DFT results

BaPd3Cu2 (space group P6/mmm), (10-11) surface, ending in half a plane of Pd over Cu by r2SCAN meta-GGA -> tensile surface stress averaged over directions 0.7 N/m
Ni5CoBr12 (space group C2/m) by r2SCAN+U+rVV10 -> computed band gap 2.47 eV
Lu5YO9 (space group P3m1) by DFT (PBEsol) -> lowest optical phonon at the zone centre (negative if imaginary) 48.98 cm⁻¹, mean electronic relative permittivity 4.609, mean lattice thermal conductivity at 300 K 3.009 W/(m K), lattice thermal conductivity across the c axis at 300 K 3.214 W/(m K), lattice thermal conductivity along the c axis at 300 K 2.599 W/(m K), mean lattice thermal conductivity at 300 K with a single isotope of each element 3.010 W/(m K)
K2CuVSe4 (space group Fddd) by r2SCAN+rVV10 -> field gradient Vzz (Se) -7.50 ×10²¹ V/m², field gradient's asymmetry (Se) 0.87
Na2HgO2 (space group I4/mmm), Hg-site La (La_Hg), in the growth that favours it most by r2SCAN with HSE06 band edges (remark: further charges may be stable) -> formation energy with Fermi level in mid gap 2.59 eV
Cr2ZrO8 (space group Pmn21) by r2SCAN meta-GGA -> mean Bader charge (Cr) 2.24 e, mean Bader charge (Zr) 2.76 e, mean Bader charge (O) -0.90 e
ScZr14Nb (space group Amm2) by r2SCAN meta-GGA -> volume 23.1 Å³ per atom
full-Heusler Ru2TiGe by r2SCAN meta-GGA -> magnetic moment 0.00 μB per atom
AgSb3S6 (space group P21/m) by HSE06 hybrid DFT -> computed band gap with spin-orbit coupling 0.00 eV
Ti5AlSb3 (space group P63/mcm) by r2SCAN meta-GGA -> interband ε2 (3 eV) 12, interband ε2 (5 eV) 12
Ge3Si13 (space group P1), valence-band holes by HSE06 + spin-orbit coupling -> highest power factor over relaxation time (300 K) 11 ×10¹⁰ W/(m K² s), highest power factor over relaxation time (600 K) 34 ×10¹⁰ W/(m K² s), highest power factor over relaxation time (900 K) 58 ×10¹⁰ W/(m K² s)
YBi2MnO6 (space group P1) by r2SCAN+U -> gap slope with pressure -59.5 meV/GPa, computed gap slope with log volume 3.69 eV, computed least direct gap slope with log volume 3.31 eV, log moment slope with log volume 0.10, hydrostatic bulk modulus 61.9 GPa
almandine (Fe3Al2Si3O12) by HSE06 hybrid DFT -> computed least direct gap 3.89 eV, density 4.32 g/cm³, energy above competing phases 22 meV/atom; vs measured: density 4.32 g/cm³ (garnet (almandine), pure synthetic)
BaPr2PtO5 (space group P4/mbm) by HSE06 hybrid DFT (remark: 4f levels left out) -> computed band gap 3.70 eV
LiFe(SeO3)2 (space group I-42d) by HSE06 hybrid DFT -> electronic permittivity 3.38, refractive index 1.84, birefringence 0.060, reflectance below the gap 0.087, electronic polarisability 15.1 Å³ per formula unit
LiTaO3 (space group Pnma) by r2SCAN shifted to the HSE06 gap -> onset of direct absorption at 1 per μm 4.85 eV, computed onset above band gap 0.08 eV, onset of direct absorption at 10 per μm 4.98 eV, direct absorption at 589 nm 0.00 per μm, efficiency of an ideal solar cell 0.5 μm thick by direct absorption 0.0 %
Zn3(AsO4)2·8H2O (space group C2/m), electrons by r2SCAN + spin-orbit coupling -> Seebeck coefficient at 900 K (doping 1e+18 per cm³) -532 μV/K, Seebeck coefficient at 900 K (doping 1e+19 per cm³) -335 μV/K, Seebeck coefficient at 900 K (doping 1e+20 per cm³) -154 μV/K
Ba2MgP2 (space group Ibam), electrons in the conduction band by HSE06 + spin-orbit coupling -> Seebeck coefficient at 600 K (doping 1e+18 per cm³) -479 μV/K, Seebeck coefficient at 600 K (doping 1e+19 per cm³) -284 μV/K, Seebeck coefficient at 600 K (doping 1e+20 per cm³) -121 μV/K, Seebeck coefficient at 600 K (doping 1e+21 per cm³) -72 μV/K
FeZn6 (space group Fm-3m), +3% biaxial strain in the (111) plane, other dimensions held by r2SCAN meta-GGA -> density of states within about 0.2 eV of the Fermi level 0.381 states/eV per atom, spin polarisation near the Fermi level -12.69 %, energy relative to the unstrained cell 17.11 meV/atom, mean in-plane stress, positive in tension 5.375 GPa
Ag2SnTe2S (space group Cmc21) by r2SCAN+rVV10 -> polar well depth upper bound -23.2 meV/atom, non-polar reference's energy above the crystal -23.2 meV/atom
Ba8Pd2PtIn (space group P2/m) by r2SCAN meta-GGA -> resistivity times mean free path along worst axis 67.4 ×10⁻¹⁶ Ω m²
CuBiW2O8 (space group P1), -0.5% biaxial strain in the (001) plane by HSE06 hybrid DFT -> computed smallest direct gap 2.351 eV; vs measured: unstrained CuBiW2O8 (P1): smallest direct gap 1.91 eV (powder, UV-visible absorption)
SrTa2S5O (space group Cm) by r2SCAN meta-GGA -> density 5.161 g/cm³, mean distance to the nearest neighbour 2.284 Å, lattice constant a 6.269 Å, lattice constant b 10.26 Å, lattice constant c 6.286 Å, β of the conventional cell 94.93 °
InTi3Se6 (space group P-3m1) by r2SCAN+rVV10 -> ratio of the second-greatest to the greatest of the three principal plasma energies 1, share of sunlight that a flat surface absorbs 58 %, transmittance of daylight through a film 10 nm thick 48 %, plasmonic quality −ε1/ε2 at 1550 nm 0.00, reflectance at 1550 nm 52 %, contrast of the reflectance between polarisations at 1550 nm 18 points
La3SbO3 (space group C2/m), O-site F (F_O), site 4i at 0.31 0 0.59, in the growth that favours it most by r2SCAN with HSE06 band edges -> formation energy with Fermi level at valence band top (charge -1) 1.45 eV
SrCa8Bi6 (space group R-3), (10-11) slab, 14.8 Å film by PBEsol+D3(BJ) (remark: doubtful: it includes the strain energy of another functional's geometry) -> surface energy 0.92 J/m²
Y4Pt3Cu (space group Pm) by r2SCAN meta-GGA -> formation energy -1.10 eV per atom
MgFeP4O12 (space group C2/c), at 300 K by r2SCAN+U -> isochoric heat capacity 2.18 MJ/(m³ K)
Sc3RhGa3 (space group C2/m) by r2SCAN meta-GGA -> shear modulus 43.5 GPa, Young's modulus 113 GPa, Poisson ratio 0.30, density 5.64 g/cm³, hydrostatic bulk modulus 95.0 GPa, universal anisotropy index 0.81
antimony(III) fluoride (SbF3) (space group P212121) by r2SCAN meta-GGA -> hole mass (along b) 1.3 m_e, hole mass (along c) 6.9 m_e, hole mass (along a) 7.0 m_e
Cs3GaTe3 (space group C2/m) by r2SCAN+rVV10 -> electron mass (at 21° from [101]) 0.42 m_e, electron mass (along b) 0.94 m_e, electron mass (at 14° from [10−1]) 5.8 m_e
BaEuMgAs2 (space group Cmc21) by r2SCAN+rVV10 -> magnetic moment 1.40 μB per atom